First-principles data

UCs2O4 in I4/mmm, #139 / r²SCAN / phonon entropy at 50 K: 33.6 J/(mol K) / phonon entropy at 100 K: 84.7 J/(mol K) / phonon entropy at 200 K: 165.2 J/(mol K) / phonon entropy at 298 K: 222.6 J/(mol K) / phonon entropy at 600 K: 335.3 J/(mol K) / phonon entropy at 1000 K: 422.1 J/(mol K); vs measured: standard entropy = 219.7 J/(mol K) (298.15 K, low-temperature calorimetry)
AgIn3P2Te2 in P-4m2 / r2SCAN+rVV10 / phonon entropy at 50 K: 62.4 J/(mol K) / phonon entropy at 100 K: 136.8 J/(mol K) / phonon entropy at 200 K: 245.6 J/(mol K) / phonon entropy at 298 K: 318.4 J/(mol K) / phonon entropy at 600 K: 453.6 J/(mol K) / phonon entropy at 1000 K: 554.4 J/(mol K)
FeYSi in P4/nmm, #129 / r²SCAN / phonon entropy at 50 K: 5.7 J/(mol K) / phonon entropy at 100 K: 24.9 J/(mol K) / phonon entropy at 200 K: 61.2 J/(mol K) / phonon entropy at 298 K: 87.3 J/(mol K) / phonon entropy at 600 K: 137.1 J/(mol K) / phonon entropy at 1000 K: 174.9 J/(mol K)
V3Sr5O12Cl in P63/m, #176 / r²SCAN / phonon entropy at 50 K: 50 J/(mol K) / phonon entropy at 100 K: 162 J/(mol K) / phonon entropy at 200 K: 361 J/(mol K) / phonon entropy at 298 K: 512 J/(mol K) / phonon entropy at 600 K: 827 J/(mol K) / phonon entropy at 1000 K: 1082 J/(mol K)
Au2SrGe2 in I4/mmm, #139 / r²SCAN / phonon entropy at 50 K: 50.5 J/(mol K) / phonon entropy at 100 K: 109.0 J/(mol K) / phonon entropy at 200 K: 186.0 J/(mol K) / phonon entropy at 298 K: 234.0 J/(mol K) / phonon entropy at 600 K: 320.0 J/(mol K) / phonon entropy at 1000 K: 383.5 J/(mol K)
CdAg2SiS4 in I-42m, #121 / r²SCAN / phonon entropy at 50 K: 56.0 J/(mol K) / phonon entropy at 100 K: 117.6 J/(mol K) / phonon entropy at 200 K: 212.8 J/(mol K) / phonon entropy at 298 K: 280.8 J/(mol K) / phonon entropy at 600 K: 412.0 J/(mol K) / phonon entropy at 1000 K: 512.0 J/(mol K)
GaInF4 in C2/c, #15 / r²SCAN / phonon entropy at 50 K: 25.8 J/(mol K) / phonon entropy at 100 K: 63.6 J/(mol K) / phonon entropy at 200 K: 129.0 J/(mol K) / phonon entropy at 298 K: 177.6 J/(mol K) / phonon entropy at 600 K: 274.2 J/(mol K) / phonon entropy at 1000 K: 348.6 J/(mol K)
AlAgCl5 in C2/c, #15 / r2SCAN+rVV10 / phonon entropy at 50 K: 44.8 J/(mol K) / phonon entropy at 100 K: 105.7 J/(mol K) / phonon entropy at 200 K: 194.6 J/(mol K) / phonon entropy at 298 K: 255.5 J/(mol K) / phonon entropy at 600 K: 371.0 J/(mol K) / phonon entropy at 1000 K: 458.5 J/(mol K)
GaBiSr2Se5 in Cmc21, #36 / r2SCAN+rVV10 / phonon entropy at 50 K: 57.6 J/(mol K) / phonon entropy at 100 K: 152.1 J/(mol K) / phonon entropy at 200 K: 286.2 J/(mol K) / phonon entropy at 298 K: 370.8 J/(mol K) / phonon entropy at 600 K: 524.7 J/(mol K) / phonon entropy at 1000 K: 639.0 J/(mol K)
V2GaO5 in C2/c, #15 / r2SCAN+U / phonon entropy at 50 K: 8.0 J/(mol K) / phonon entropy at 100 K: 32.0 J/(mol K) / phonon entropy at 200 K: 91.2 J/(mol K) / phonon entropy at 298 K: 144.0 J/(mol K) / phonon entropy at 600 K: 261.6 J/(mol K) / phonon entropy at 1000 K: 357.6 J/(mol K)
PKU-5 (Al4B6O15) / r²SCAN / phonon entropy at 50 K: 5 J/(mol K) / phonon entropy at 100 K: 35 J/(mol K) / phonon entropy at 200 K: 138 J/(mol K) / phonon entropy at 298 K: 250 J/(mol K) / phonon entropy at 600 K: 545 J/(mol K) / phonon entropy at 1000 K: 822 J/(mol K)
gamma′-Fe4N in Pm-3m / r²SCAN / phonon entropy at 50 K: 10.5 J/(mol K) / phonon entropy at 100 K: 38.5 J/(mol K) / phonon entropy at 200 K: 90.0 J/(mol K) / phonon entropy at 298 K: 129.0 J/(mol K) / phonon entropy at 600 K: 207.5 J/(mol K) / phonon entropy at 1000 K: 269.0 J/(mol K); vs measured: standard entropy = 37.4 cal/(mol K) (298.1 K)
Ca3Sr5Te8 in R-3m, #166 / r2SCAN+rVV10 / phonon entropy at 50 K: 110 J/(mol K) / phonon entropy at 100 K: 294 J/(mol K) / phonon entropy at 200 K: 541 J/(mol K) / phonon entropy at 298 K: 694 J/(mol K) / phonon entropy at 600 K: 970 J/(mol K) / phonon entropy at 1000 K: 1173 J/(mol K)
GaCdAsS in R3m, #160 / r²SCAN / phonon entropy at 50 K: 19.2 J/(mol K) / phonon entropy at 100 K: 50.0 J/(mol K) / phonon entropy at 200 K: 101.2 J/(mol K) / phonon entropy at 298 K: 136.8 J/(mol K) / phonon entropy at 600 K: 203.6 J/(mol K) / phonon entropy at 1000 K: 254.0 J/(mol K)
GdKS2 in R-3m, #166 / r2SCAN+rVV10 / phonon entropy at 50 K: 12.8 J/(mol K) / phonon entropy at 100 K: 43.6 J/(mol K) / phonon entropy at 200 K: 96.8 J/(mol K) / phonon entropy at 298 K: 132.8 J/(mol K) / phonon entropy at 600 K: 200.4 J/(mol K) / phonon entropy at 1000 K: 250.8 J/(mol K)
NdKSiS4 in P21, #4 / r2SCAN+rVV10 / phonon entropy at 50 K: 25.9 J/(mol K) / phonon entropy at 100 K: 74.2 J/(mol K) / phonon entropy at 200 K: 155.4 J/(mol K) / phonon entropy at 298 K: 213.5 J/(mol K) / phonon entropy at 600 K: 327.6 J/(mol K) / phonon entropy at 1000 K: 414.4 J/(mol K)
GeSi7 in P-43m, #215 / r²SCAN / phonon entropy at 50 K: 8.0 J/(mol K) / phonon entropy at 100 K: 36.0 J/(mol K) / phonon entropy at 200 K: 103.2 J/(mol K) / phonon entropy at 298 K: 161.6 J/(mol K) / phonon entropy at 600 K: 284.8 J/(mol K) / phonon entropy at 1000 K: 383.2 J/(mol K)
Co2ZnTe4 in Fd-3m, #227 / r²SCAN / phonon entropy at 50 K: 25.9 J/(mol K) / phonon entropy at 100 K: 84.7 J/(mol K) / phonon entropy at 200 K: 180.6 J/(mol K) / phonon entropy at 298 K: 245.0 J/(mol K) / phonon entropy at 600 K: 363.3 J/(mol K) / phonon entropy at 1000 K: 451.5 J/(mol K)
Na2Mn3Cl8 in R-3m / r2SCAN+U / phonon entropy at 50 K: 49 J/(mol K) / phonon entropy at 100 K: 160 J/(mol K) / phonon entropy at 200 K: 338 J/(mol K) / phonon entropy at 298 K: 458 J/(mol K) / phonon entropy at 600 K: 679 J/(mol K) / phonon entropy at 1000 K: 842 J/(mol K)
CuCaP2O7 in P21/c, #14 / r²SCAN / phonon entropy at 50 K: 10 J/(mol K) / phonon entropy at 100 K: 43 J/(mol K) / phonon entropy at 200 K: 118 J/(mol K) / phonon entropy at 298 K: 182 J/(mol K) / phonon entropy at 600 K: 330 J/(mol K) / phonon entropy at 1000 K: 456 J/(mol K)
stillwellite-type BaBPO5 / r²SCAN / phonon entropy at 50 K: 12.0 J/(mol K) / phonon entropy at 100 K: 38.4 J/(mol K) / phonon entropy at 200 K: 88.8 J/(mol K) / phonon entropy at 298 K: 131.2 J/(mol K) / phonon entropy at 600 K: 234.4 J/(mol K) / phonon entropy at 1000 K: 325.6 J/(mol K)
D024 HfPd3 in P63/mmc / r²SCAN / phonon entropy at 50 K: 14.0 J/(mol K) / phonon entropy at 100 K: 51.2 J/(mol K) / phonon entropy at 200 K: 108.8 J/(mol K) / phonon entropy at 298 K: 146.4 J/(mol K) / phonon entropy at 600 K: 214.8 J/(mol K) / phonon entropy at 1000 K: 265.2 J/(mol K)
CoSb2O6 in P-31m, #162 / r2SCAN+U / phonon entropy at 50 K: 8.1 J/(mol K) / phonon entropy at 100 K: 35.1 J/(mol K) / phonon entropy at 200 K: 98.1 J/(mol K) / phonon entropy at 298 K: 155.7 J/(mol K) / phonon entropy at 600 K: 286.2 J/(mol K) / phonon entropy at 1000 K: 395.1 J/(mol K)
MgSiAsP in Cc / r²SCAN / phonon entropy at 50 K: 8.0 J/(mol K) / phonon entropy at 100 K: 28.0 J/(mol K) / phonon entropy at 200 K: 68.0 J/(mol K) / phonon entropy at 298 K: 100.0 J/(mol K) / phonon entropy at 600 K: 164.0 J/(mol K) / phonon entropy at 1000 K: 213.6 J/(mol K)